Calculated properties

When n-type carriers in LaY₃O₆ (C2) is calculated with r2SCAN + SOC, the thermoelectric power at 900 K and a carrier density of 1e+18 cm⁻³ is -575 μV K⁻¹, the thermoelectric power at 900 K and a carrier density of 1e+19 cm⁻³ is -378 μV K⁻¹, the thermoelectric power at 900 K and a carrier density of 1e+20 cm⁻³ is -189 μV K⁻¹ and the thermoelectric power at 900 K and a carrier density of 1e+21 cm⁻³ is -29 μV K⁻¹.

We ran r2SCAN+U, at 300 K with vibrations on orthorhombic WO2 (Pnma) and found that its mean atomic volume at T = 300 K including lattice vibrations from r2SCAN with a Hubbard U correction is 10.99 Å^3/atom. In the lab, WO2 (P21/c) shows a volume of 11.09 Å³/atom (diffraction).

We ran r2SCAN+U on FeSnF4 (C2/c) and found that its mean net atomic charge of Fe from Bader analysis is 1.61 e, its mean net atomic charge of Sn from Bader analysis is 1.62 e and its mean net atomic charge of F from Bader analysis is -0.81 e.

When B3PN2 (Cmcm) is calculated with GFN1-xTB (tight binding) (remark: doubtful: the cells may differ in a second way, such as a distortion that only some of them made, so their differences needn't come from the stated change), the directional harmonic mean hole mass ⟨1/m_h*⟩⁻¹ is 0.406 m_0.

When Pd₃Cu₂Ag₃ (Immm) is calculated with r²SCAN, the electric field gradient V_zz at Cu is -0.74 ×10²¹ V/m², the (V_xx − V_yy)/V_zz at the Cu site is 0.05, the Cu quadrupolar coupling magnitude is 3.93 MHz and the highest NQR transition frequency for Cu is 1.97 MHz.

When ordered Cd₀.₂Hg₀.₄Zn₀.₄Se (Imm2) is calculated with vdW-DF2 (remark: doubtful: it includes the strain energy of another functional's geometry), the formation energy per atom is -0.5 eV per atom.

When V₄ZnC₂P (P-6m2) is calculated with r²SCAN, the G is 134 GPa, the tensile modulus is 325 GPa, the Poisson coefficient is 0.22, the mass per unit volume is 5.87 g/cm³, the hydrostatic bulk modulus is 190 GPa and the universal elastic anisotropy (A_U) is 0.06.

When the (2-10) surface of Ca₃₅RuN₁₂Te₁₈ (P1) is calculated with r2SCAN+rVV10 (remark: may be polar), the γ_surf is 0.8 J m-2.

When InBiSe₂ (R-3m) is calculated with N12, the incompressibility is 36 GPa.

When Zr₃SiO₈ (I-42m) is calculated with r²SCAN, the G is 40.1 GPa, the tensile modulus is 114 GPa, the Poisson coefficient is 0.42, the mass per unit volume is 5.53 g/cm³, the hydrostatic bulk modulus is 226 GPa and the universal elastic anisotropy (A_U) is 15.

We ran r²SCAN on the complex formed by substitutional oxygen on the nitrogen site and substitutional carbon on the silicon site in β-Si₃N₄ (remark: the host may rearrange around O_N(0)) and found that its binding energy E_b (C_Si⁰ + O_N⁰ ⇌ (C_Si-O_N)⁰, isolated defects minus complex) is 2.68 eV.

We ran r²SCAN on La5NbN6 (C2/m) and found that its stiffness matrix element C46 is 0.4 GPa.

When Sr5Zn2Sn5 (C2/m) is calculated with r²SCAN, the L* value is 75, the CIE 1976 a* coordinate is 3, the b* value is 4 and the C* is 5.

We ran optPBE-vdW on NbCo₃NiAg (Cm) (42% unlike-species pairs, Cm ordering) (remark: doubtful: it includes the strain energy of another functional's geometry) and found that its formation energy per atom is 0.0 eV per atom.

We ran r²SCAN on Hf₅Ge₂Si₂ (Cmce) and found that its mass per unit volume is 10.91 g/cm³, its ΔE vs. competing phases is 19 meV/atom, its cohesive energy is 6.22 eV per atom and its total density of states (TDOS) at E_F is 0.58 per eV per atom.

We ran r²SCAN on Sc₄Pt₂Cu₃ (P-3m1) and found that its real part of the dielectric function at 633 nm is -7.6 and its ε_2 at 633 nm is 13.

When TaVGe₂ (Immm) is calculated with r²SCAN, the formation energy per atom is -0.2 eV per atom.

We ran r2SCAN+U on KCe2Cl6 (C2/c) and found that its formation energy relative to the convex hull is 0.0 meV/atom and its mass per unit volume is 2.95 g/cm³.

When YNi₂Al₃ (P6/mmm) is calculated with r²SCAN, the density of states at the Fermi level is 0.36 per eV per atom.

When the (-121) surface of Nd₅NSe₄ (P-1) is calculated with r²SCAN, the γ_surf is 0.6 J m-2.

We ran r²SCAN on Zr2Au2In (P4/mbm) and found that its incompressibility is 136 GPa.

We ran r²SCAN on ordered Mg₀.₄Hg₀.₆Se₀.₆Te₀.₄ (R3m) and found that its volume is 31 Å^3/atom.

We ran derived from DFT (r2SCAN) on HgAs₂O₆ (P-31m) and found that its starting DFT (r2SCAN) gap for G0W0 is 1.50 eV.

When Co₄IrAl₅ (P4/mmm) is calculated with r²SCAN, the stiffness matrix element C11 is 319 GPa, the stiffness matrix element C12 is 136 GPa, the stiffness matrix element C13 is 122 GPa, the stiffness matrix element C33 is 373 GPa, the stiffness matrix element C44 is 150 GPa and the stiffness matrix element C66 is 158 GPa.

When La₂Ag₂Sn₃ (Cmcm) is calculated with r²SCAN, the imaginary part of the interband dielectric function at 3 eV is 15 and the imaginary part of the interband dielectric function at 5 eV is 6.8.

We ran r2SCAN+rVV10 on Ca₂Sb (I4/mmm) and found that its formation energy relative to the convex hull is 0.0 meV/atom, its cohesive energy is 3.47 eV per atom, its mass per unit volume is 3.58 g/cm³ and its E_form (SOC) is -1.065 eV per atom. Experiment gives Ca2Sb (I4mm) a density of 3.65 g/cm³ (single crystal).

We ran r²SCAN on Y₅Sn₁₃ (Immm) and found that its bare conduction-electron plasma energy E_p is 3.91 eV, its unscreened plasma energy (minimum over polarisation directions) is 1.95 eV, its lowest plasmon energy is 14.00 eV, its plasmonic figure of merit −ε′/ε″ at 633 nm is 0.38, its α_s (opaque sample) is 32 % and its visible light transmittance of a 10 nm film is 19 %.

When ZrSe2S (P21/m) is calculated with r2SCAN+rVV10, the formation energy relative to the convex hull is 40 meV/atom, the cohesive energy is 4.91 eV per atom and the mass per unit volume is 5.08 g/cm³.

When ordered Cs₀.₅Rb₀.₅CdBr₃ (R32) is calculated with r2SCAN+rVV10, the mass per unit volume is 4.70 g/cm³, the ΔE vs. competing phases is 30 meV/atom and the cohesive energy is 2.77 eV per atom.

We ran r²SCAN on KCrUO₆(NO₃) (P2₁/c) and found that its formation energy per atom is -2.0 eV per atom.

We ran HSE06 + SOC on hole carriers in CsLaS₂ (R-3m) and found that its thermoelectric power at 600 K and a carrier density of 1e+18 cm⁻³ is 781 μV K⁻¹, its thermoelectric power at 600 K and a carrier density of 1e+19 cm⁻³ is 583 μV K⁻¹, its thermoelectric power at 600 K and a carrier density of 1e+20 cm⁻³ is 387 μV K⁻¹ and its thermoelectric power at 600 K and a carrier density of 1e+21 cm⁻³ is 201 μV K⁻¹.

We ran r²SCAN on Sr₃Pd₂O₅ (Immm) and found that its mean net atomic charge of Sr from Bader analysis is 1.57 e, its mean net atomic charge of Pd from Bader analysis is 0.75 e and its mean net atomic charge of O from Bader analysis is -1.24 e.